Simulation summary

formula  symmetry  system  method  remark  formation energy [eV per atom]  expt.
LiMgTiTaO6  No. 146  -  r²SCAN  -  -3.06  -
NaIn3Cr2Cl9  No. 12  -  r2SCAN+U+rVV10  -  -1.28  -
Au2CuIn  No. 139  -  optB86b-vdW  -  -0.08  -
C16H12Cl2O2S  No. 2  -  r2SCAN+rVV10  -  -0.11  -
MnInGaBr4  No. 11  -  r2SCAN+U+rVV10  -  -0.83  -
In3Ga4Sb4As3  R3m  -  r²SCAN  -  -0.25  -
YPdSn  No. 62  -  r²SCAN  -  -0.99  -
MgMo2O7  P21/c  -  r²SCAN  -  -2.32  -
Zr2Ru3Ni  No. 166  -  rVV10  -  -0.37  -
LuFe2Al10  No. 63  -  r²SCAN  -  -0.29  -
Li2ScTiB6  No. 10  -  r²SCAN  -  -0.63  -
B3P2N  No. 156  -  r²SCAN  -  -0.34  -
Sr2MgAl  P4/mmm  -  r²SCAN  -  -0.09  -
NaInTe2  No. 140  -  HSE06  -  -0.71  -
CuGaGeP3  No. 5  -  r2SCAN+rVV10  -  -0.23  -
MgSnO3  No. 62  -  r²SCAN  -  -2.24  -
MgUI6  P-31m  -  r2SCAN+rVV10  -  -1.10  -
HoPtBi  No. 216  -  r²SCAN  -  -1.18  -
Ti4MgC2P  No. 187  -  PBEsol  -  -0.80  -
Hf2MoRe  No. 225  -  r²SCAN  -  -0.14  -
ScAu2In  Fm-3m  -  r²SCAN  -  -0.69  -
K3Y3AgMg3CdAlSe5S7  No. 1  -  r2SCAN+rVV10  -  -1.65  -
Sr2NiMoO6  No. 14  -  r2SCAN+U  -  -2.50  Sr2NiMoO6 (I4/m): formation enthalpy -2418 kJ/mol (powder, 298.15 K, drop solution calorimetry)
Ti2NbZnB4  No. 187  -  r²SCAN  -  -0.76  -
MnPd12Au5  No. 12  -  r²SCAN  -  -0.14  -
W2Pt  No. 140  -  AM05  -  0.15  -
BaAu2AlSn  No. 129  -  AM05  doubtful: it includes the strain energy of another functional's geometry  -0.60  -
AlI3  P21/c  -  PBE0  -  -0.80  formation enthalpy -313.8 kJ/mol (298 K)
MgAg2SiTeSe3  No. 8  ordered Cm structure with 50% unlike-atom pairs  PET-OMAD-S (machine-learned potential)  -  -0.32  -
Rh2Ir7Pt  P-1  -  r²SCAN  -  0.01  -
Zr6BSb2  No. 189  -  PBEsol  -  -0.67  -
Pd2PtAg  No. 123  -  RPA@r2SCAN  -  -0.04  -